According to r²SCAN, tetragonal Zr$_4$GeAs in P4/mcc has a ⟨ε$_2$^inter⟩ (800–2500 nm) of 33.
At the GGA-PBEsol level, cubic Sc-Pd-Ni compound ScPdNi$_4$ in F$\bar{4}$3m shows a DOS within ~0.2 eV of E$_F$ of 1.147 states/eV per atom, a VRH shear modulus G of 89.30 GPa, a Hill Young's modulus E$_H$ of 231.4 GPa, a C$_{11}$ of 297.4 GPa, a C$_{12}$ of 134.8 GPa and a C$_{44}$ of 95.03 GPa.
According to r2SCAN+D3(BJ), a neutral Pt vacancy (site 2 of 3) in trigonal ordered PtSe$_{1.6}$Te$_{0.4}$ in P$\bar{3}$m1 (45-atom cell) has a DOS within ~0.4 eV of E$_F$ of 0.247 states/eV per atom.
At the r²SCAN level, Cs4ZnCdSb2H2 in Pm (+1% uniaxial strain along [001]) shows a CBM effective mass of 0.43 mₑ.
According to HSE, trigonal Cd$_6$TeS$_5$ in P31m (remark: doubtful: it includes the strain energy of another functional's geometry) has a formation enthalpy of -0.70 eV/atom.
At the HSE06 with spin–orbit coupling level, conduction electrons in hexagonal LaBr$_3$ shows a S at carrier concentration 1e+18 cm⁻³ and T = 900 K of -689 uV/K, a S at carrier concentration 1e+19 cm⁻³ and T = 900 K of -491 uV/K, a S at carrier concentration 1e+20 cm⁻³ and T = 900 K of -298 uV/K and a S at carrier concentration 1e+21 cm⁻³ and T = 900 K of -144 uV/K.
At the HSE level, substitutional Mg on the In site neighboring substitutional Mg on the In site in cubic InP in F$\bar{4}$3m (remark: shallow levels aren't counted) shows a q$_{min}$ (most negative stable charge) of -2 e.
According to r²SCAN, a (10$\bar{1}$2) slab of hexagonal YScO$_3$ (yttrium scandium oxide) in P6$_3$/mmc (terminated by a half-occupied layer of O, with ScO beneath, from the bulk band edges) has a valence band maximum below the vacuum level of 6.29 eV.
According to r2SCAN+U, KNi3(PO4)(P2O7) in P21/c has an asymptotic Curie temperature of 5.1 K.
At the r2SCAN+rVV10 level, CH2HgN5 in P21/c shows a shear modulus of 9.5 GPa, a Young's modulus of 25.7 GPa, a Poisson ratio of 0.36, a ρ of 4.47 g cm⁻³, an incompressibility K of 23.9 GPa and a universal elastic anisotropy (A$_U$) of 5.6.
At the r²SCAN level, AuCrSe2 in R3m (remark: doubtful: the gap is so narrow that the bands may be inverted) shows a CBM effective mass of 0.31 mₑ.
According to LDA, monoclinic ordered Sn$_{0.25}$Si$_{0.375}$Ge$_{0.375}$ in Pm (+2% uniaxial strain along [001], other dimensions held) has a ΔE vs. the undeformed cell of 3.934 meV/atom and a uniaxial tensile stress (negative in compression) of 2.630 GPa.
At the r²SCAN level, hexagonal Zr$_2$NiSb$_2$ (zirconium nickel antimonide) in P6$_3$/mmc shows an unscreened Drude plasma frequency ħω_p of 2.13 eV, a minimum unscreened plasma energy over polarizations of 1.87 eV, a lowest bulk plasmon energy of 17.17 eV, a solar absorptivity of the opaque material of 48 %, a luminous transmittance of a 10 nm thick film of 25 % and a width of the energy range where the principal components of Re ε differ in sign of 0.00 eV.
At the r2SCAN+rVV10 with HSE06 band edges level, substitutional Cl on the O site in O1-NiO$_2$ shows a ZPL position for hole capture by a center of charge 0 of 1.67 eV, a lattice relaxation energy for hole capture by the 0 charge state of 0.29 eV, a ⟨ħω⟩ (h⁺ capture, initial q = 0) of 53 meV and a PL peak position for radiative hole capture by the 0 charge state of 1.38 eV.
At the DD-RSH-CAM level, substitutional K on the Ba site in high-temperature BaSiO$_3$ (remark: further charges may be stable) shows a (+/0) defect level above the top of the valence band of 1.80 eV, a (+/0) defect level below the bottom of the conduction band of 6.81 eV, a (0/-) defect level above the top of the valence band of 2.29 eV and a (0/-) defect level below the bottom of the conduction band of 6.32 eV.
According to r2SCAN+U+rVV10, C7H11NNiO8 in P-1 has a shortest H–O bond length of 0.97 Å, a shortest H–C bond length of 1.08 Å, a shortest C–O bond length of 1.24 Å, a shortest N–C bond length of 1.33 Å, a shortest C–C bond length of 1.39 Å and a shortest Ni–O bond length of 2.04 Å.
At the r2SCAN shifted to the HSE06 gap level, tetragonal ordered Mg$_{0.5}$Zn$_{0.5}$S in I$\bar{4}$2d shows a refractive index perpendicular to the c axis at 589 nm of 2.19 and a refractive index for 589 nm light polarised parallel to the c-axis of 2.20.
According to r2SCAN+rVV10, RbCaTaS4 in P21/m has an E_above_hull of 32 meV/atom, an E$_{coh}$ of 5.01 eV/atom, a ρ of 3.68 g cm⁻³ and a ΔH$_f$ (incl. SOC) of -1.627 eV/atom.
At the r2SCAN+rVV10 level, monoclinic As$_2$P in C2/m (at 600 K) shows a frequency below which phonons contribute 50% of κ$_L$ of 53 cm-1 and a frequency below which phonons contribute 90% of κ$_L$ of 124 cm-1.
At the GW (G0W0@r2SCAN) level, AgHfNbO5 in C2/c (on the lattice of AgHfVO5) shows a computed energy gap of 3.73 eV.
According to r2SCAN+rVV10 shifted to the HSE06 gap, monoclinic C$_{15}$H$_{16}$N$_4$O$_2$ in Cc has a refractive index extrapolated to infinite wavelength of 1.70, a high-frequency relative permittivity of 2.88, a n at 589 nm of 1.73, a long-wavelength birefringence of 0.201, a birefringence at 589 nm of 0.217 and a reciprocal dispersive power of 27.
At the r²SCAN level, cubic Ge$_{19}$P$_4$Br$_4$ in P$\bar{4}$3n shows a shortest Ge–P bond length of 2.37 Å, a shortest Ge–Ge bond length of 2.43 Å, a shortest P–Br bond length of 3.34 Å and a shortest Ge–Br bond length of 3.35 Å.
According to r2SCAN+rVV10, amorphous Si–Al–Ca–O (24.9 at.% Si, 6.1 at.% Al, 5 at.% Ca and 64 at.% O) (remark: a learned potential made the glass; this method failed its lab check; its conductivities tend to be low) has an Allen–Feldman thermal conductivity κ$_{AF}$ at T = 600 K of 1.13 W/mK.
According to r²SCAN, cubic Y$_3$Co$_4$Ge$_4$ (yttrium cobalt germanide) in I$\bar{4}$3m has a shortest Co–Ge bond length of 2.26 Å and a shortest Y–Ge bond length of 2.97 Å.
At the r²SCAN level, hexagonal Y-Pt-Ga compound YPt$_6$Ga$_4$ in P$\bar{6}$m2 shows an ε$_2$ at 0.5 eV excluding the intraband (Drude) term of 50, an ε$_2$ at 0.75 eV excluding the intraband (Drude) term of 30, an ε$_2$ at 1 eV excluding the intraband (Drude) term of 22, an ε$_2$ at 1.25 eV excluding the intraband (Drude) term of 29, an ε$_2$ at 1.5 eV excluding the intraband (Drude) term of 24 and an ε$_2$ at 2 eV excluding the intraband (Drude) term of 21.
According to r2SCAN+rVV10, monoclinic CsLiCeTe$_3$ (cesium lithium cerium telluride) in P2$_1$/m has a computed energy gap of 0.72 eV.
According to r2SCAN+U, a (010) slab of Tutton salt Rb$_2$Ni(SeO$_4$)$_2$·6H$_2$O (O-terminated, with OH beneath, from the bulk band edges) has a valence band maximum below the vacuum level of 6.84 eV.
When C26H16O2 (P21/c) at ambient pressure is measured, the volume is 10.26 Å³/atom (296 K, diffraction). At the PET-OMat-S+D3(BJ) (machine-learned potential) level, C26H16O2 in P21/c (at 0.5 GPa) shows a cell volume per atom of 9.4 Å^3/atom.
According to r2SCAN+rVV10 with HSE06 band edges, interstitial H in SrCa2P2 in P-3m1 (in the growth that favours it most) (remark: further charges may be stable) has a defect formation energy at the valence band maximum (q = +1) of -0.05 eV and a defect formation energy at the valence band maximum (q = -1) of 2.38 eV.
According to r²SCAN, trigonal Y-Cu-Al compound Y$_2$CuAl$_3$ in P3m1 has a reflectivity (450 nm) of 40 %, a reflectivity (550 nm) of 49 %, a reflectivity (633 nm) of 58 % and a reflectivity (650 nm) of 59 %.
Measurements on Au on Si find a Schottky barrier for electrons of 0.8 eV ((100) face, n-type) and a Schottky barrier for holes of 0.34 eV ((111) face, p-type, substrate heated during metal deposition, I-V). According to r2SCAN with HSE06 band edges, Au on Si(001) has an electron Schottky barrier of 0.733 eV and a hole Schottky barrier of 0.386 eV.
According to r²SCAN, orthorhombic CaScAlSi$_2$ (calcium scandium aluminum silicide) in Pnma has a K$_0$ of 83 GPa.